DFT results

With r2SCAN, we obtain for ScHf3 (space group Imm2, #44) a DOS(EF) of 0.63 per eV per atom.
Calculations on Ca3Si2As4 (space group P21/c) with r2SCAN yield a K0 of 54 GPa.
With r2SCAN, we obtain for Mg4SnBi (space group C2/c, #15) a DOS(EF) of 0.30 per eV per atom.
Calculations on Pb2WO5 (space group C2/m, #12) with HSE06 yield a theoretical minimum vertical gap between the valence and conduction bands of 4.29 eV and a theoretical band gap with SOC of 3.88 eV. In the lab, Pb2WO5 (C2/m) shows a band gap of 3.9 eV (powder, UV/Vis reflectance absorption edge). In the lab, Pb2WO5 (C2/c) shows a band gap of 3.4 eV (powder, UV/Vis reflectance edge).
Calculations on Be vacancy in BeCdSi2P4 (space group I-4) (in the growth that favours it most) with r2SCAN with HSE06 band edges (remark: further charges may be stable) yield an energy of formation for net charge +2 with the electron chemical potential at the VBM of 1.23 eV, an energy of formation for net charge +1 with the electron chemical potential at the VBM of 1.71 eV, an energy of formation for net charge 0 with the electron chemical potential at the VBM of 2.63 eV, an energy of formation for net charge -1 with the electron chemical potential at the VBM of 2.85 eV and an energy of formation for net charge -2 with the electron chemical potential at the VBM of 3.45 eV.
With HSE06, we obtain for NbS3Br (space group C2/m, #12) a theoretical VBM–CBM gap of 0.00 eV.
Calculations on hole-type charge carriers in K2Se2 (space group P-62m, #189) with r2SCAN+SOC (remark: The undoped crystal's own electrons and holes change the coefficient by 10 μV/K or more up to 10¹⁹ per cm³ at 900 K, and the second set's often at heavier doping and lower temperature too. Those values, of which some even have their sign reversed, hang on the gap, and on giving electrons and holes the same relaxation time. r2SCAN usually makes a gap too narrow. HSE06 gives these bands a gap of 1.54 eV) yield an absolute Seebeck coefficient S(T = 600 K) at doping level N = 1e+18 cm⁻³ of 665 μV K⁻¹, an absolute Seebeck coefficient S(T = 600 K) at doping level N = 1e+19 cm⁻³ of 470 μV K⁻¹, an absolute Seebeck coefficient S(T = 600 K) at doping level N = 1e+20 cm⁻³ of 278 μV K⁻¹ and an absolute Seebeck coefficient S(T = 600 K) at doping level N = 1e+21 cm⁻³ of 124 μV K⁻¹.
Calculations on RuPtAl2 (space group P4/mmm) with PBEsol yield a lowest zone-center optical phonon frequency (negative if imaginary) of 134.6 cm-1.
With HSE06, we obtain for the hydrogen interstitial in δ-GaSe (space group P6_3mc, #186) a charge-state transition level (1+/1−) referenced to the VBM of 0.85 eV and a charge-state transition level (1+/1−) under the CBM of 1.01 eV.
With DD-RSH-CAM, we obtain for bromine substituting for selenium in SrCuSeF (space group P4/nmm, #129) a charge-state transition level (1+/1−) referenced to the VBM of 2.79 eV and a charge-state transition level (1+/1−) under the CBM of 0.66 eV.
With r2SCAN+U, we obtain for MnAm2SbO7 (space group Imma, #74) a Fermi-level DOS projected onto Mn 3d orbitals (per eV per Mn atom) of 0.29, a Fermi-level DOS projected onto Am 6d orbitals (per eV per Am atom) of 0.046, a Fermi-level DOS projected onto Am 5f orbitals (per eV per Am atom) of 1.47, a Fermi-level DOS projected onto Sb 5s orbitals (per eV per Sb atom) of 0.004, a Fermi-level DOS projected onto Sb 5p orbitals (per eV per Sb atom) of 0.009 and a Fermi-level DOS projected onto O 2p orbitals (per eV per O atom) of 0.12.
With r2SCAN+rVV10, we obtain for SrCaMgAsP (space group Cmc21) (at 600 K) a cubic-to-harmonic force ratio in percent at classical thermal displacements of 25, a Γ_4ph as a percentage of Γ_total for heat-carrying phonons of 8 and a percent of lattice heat conduction due to interband phonon tunneling of 11.
With r2SCAN+U+rVV10, we obtain for CsTlFe2Cl8 (space group C2/m, #12) a Cs-site Vzz of -7.74 ×10²¹ V/m², a Cs quadrupolar asymmetry parameter ηQ of 0.76, a Cs quadrupolar coupling constant CQ (absolute value) of 0.642 MHz, a frequency of the uppermost Cs NQR line of 0.129 MHz, a Tl-site Vzz of -9.93 ×10²¹ V/m² and a Tl quadrupolar asymmetry parameter ηQ of 0.43.
With B3LYP+SOC, we obtain for TlInCdGeSe4 (space group I222, #23) a theoretical smallest direct gap of 1.183 eV.
With rev-vdW-DF2, we obtain for Al6Se5S (space group P3m1, #156) (biaxially strained by +1.5% in the (0001) plane) a mean atomic volume of 25.0 Å³ per atom.
Calculations on SrFeCl4 (space group I4_122, #98) with r2SCAN+U+rVV10 yield an average Sr Bader charge of 1.66 e, an average Fe Bader charge of 1.34 e and an average Cl Bader charge of -0.75 e.